Computed values

TaNbPt2Pd8 (C2/m) was studied in r2SCAN meta-GGA (remark: without LO-TO splitting), where its highest zone-center phonon equals 213 cm-1.
HfMn12 (C2) was studied in r2SCAN meta-GGA, where its nearest neighbours (Mn–Mn) equals 2.46 Å and its nearest neighbours (Hf–Mn) equals 2.95 Å.
Within GW (G₀W₀@r2SCAN), CaLu2O4 (Pnma) is found to have a computed least direct gap of 6.16 eV, a quasiparticle weight at valence top of 0.78, a quasiparticle weight at conduction bottom of 0.84, a computed band gap with spin-orbit coupling of 5.96 eV and a computed least direct gap with spin-orbit coupling of 5.96 eV.
Within r2SCAN meta-GGA, BaSnV2O8 (C2/m) is found to have a gap slope with pressure of 36.1 meV/GPa, a computed gap slope with log volume of -1.50 eV, a computed least direct gap slope with log volume of -0.80 eV and a hydrostatic bulk modulus of 41.6 GPa.
Within r2SCAN+rVV10, NaPmSe2 (R-3m) (remark: 4f levels left out) is found to have an energy above hull of 0.0 meV/atom and a density of 5.11 g/cm³.
La4IrSn3 (Pmm2) was studied in r2SCAN meta-GGA, where its formation energy equals -0.82 eV/atom.
Li4ZnAl3 (P-4m2) was studied in r2SCAN meta-GGA, where its absorption of a small sphere in water (400 to 700 nm) equals 7.4 μm²/μm³ and its absorption of a small sphere in water (700 to 1350 nm) equals 10 μm²/μm³.
Within HSE06 hybrid DFT, Nd5O4(TeO3)2Cl3 (C2/m) (remark: 4f levels left out) is found to have a computed least direct gap of 4.96 eV, a computed band gap with spin-orbit coupling of 4.76 eV and a computed least direct gap with spin-orbit coupling of 4.93 eV.
Within r2SCAN meta-GGA, K2CuAuC4 (P4/mmm) is found to have a bulk modulus of 38 GPa.
Within r2SCAN+rVV10, Nb4O5 (100) (P42/nmc)/AlGaAs2 (100) (P-4m2) [zincblende (110)] is found to have a shortest distance across of 1.76 Å and an interface dipole of -0.80 eV.
LiBi2PtO6 (P21/c) was studied in r2SCAN meta-GGA, where its field gradient Vzz (Li) equals -0.08 ×10²¹ V/m², its field gradient's asymmetry (Li) equals 0.65, its quadrupole coupling size (Li) equals 0.078 MHz, its highest NQR line (Li) equals 0.042 MHz, its field gradient Vzz (Bi) equals -8.25 ×10²¹ V/m² and its field gradient's asymmetry (Bi) equals 0.85.
Tl3PuF7 (Cm) was studied in r2SCAN meta-GGA, where its volume equals 20.2 Å³/atom.
Within MACE-MPA-0 (machine-learned potential), ErSb2O4Cl (P4/mmm) is found to have a lowest optical phonon at the zone centre (negative if imaginary) of 73.47 cm⁻¹.
Within r2SCAN+rVV10, Be(NO3)2·4H2O (I-42d) is found to have a volume of 9.5 Å³/atom. When it is measured, the volume is 10.08 Å³/atom (diffraction).
Within r2SCAN with HSE06 band edges, a substitutional Br impurity at the S site (Br_S) in α-YSF (P4/nmm) (growth conditions giving the lowest defect formation energy) is found to have a formation energy with Fermi level at valence band top (charge +1) of -1.93 eV and a formation energy with Fermi level at valence band top (charge 0) of 0.33 eV.
SrAu2ZnAl (I-4m2) was studied in r2SCAN meta-GGA, where its states at the Fermi level equals 0.47 per eV per atom.
Within r2SCAN+rVV10, the (010) surface of ScTeSe (Cmcm) (ending in Te over ScSe) is found to have a work function of 6.36 eV.
Within r2SCAN+rVV10, Cs2ThI2Br4 (I4/mmm) is found to have a computed least direct gap of 3.94 eV and a computed band gap with spin-orbit coupling of 3.68 eV.
Within r2SCAN meta-GGA, Ca7Tl3N2 (Cmmm) is found to have an absorption of a small sphere in water (400 to 700 nm) of 20 μm²/μm³ and an absorption of a small sphere in water (700 to 1350 nm) of 11 μm²/μm³.
the CoPdAu2Sn4 (010) surface (C2/m) (8.3 Å thick film) was studied in WC, where its work function equals 4.41 eV.
Within DFT (PBEsol), LiScS2 (P-3m1) is found to have a volume of 17.4 Å³/atom.
Within r2SCAN with HSE06 band edges, H at an interstitial site (H_i) in HgPbP14 (Pnma) (growth conditions giving the lowest defect formation energy) is found to have a formation energy with Fermi level at valence band top (charge +1) of 0.27 eV, a formation energy with Fermi level at valence band top (charge 0) of 1.93 eV and a formation energy with Fermi level at valence band top (charge -1) of 3.12 eV.
AuRu(SO4)2 (P-1) was studied in r2SCAN meta-GGA, where its electron effective mass equals 46.00 m_e.
fluorine interstitial at the NiSi(100)/Si(111) interface (2D concentration of 1.3×10¹⁴ atoms per cm²) was studied in HSE06 hybrid DFT (remark: another sort of site lies lower; an idealized interface; the same calculation in r2SCAN failed its lab check), where its shift of the electron barrier (doped less clean) equals 0.07 eV.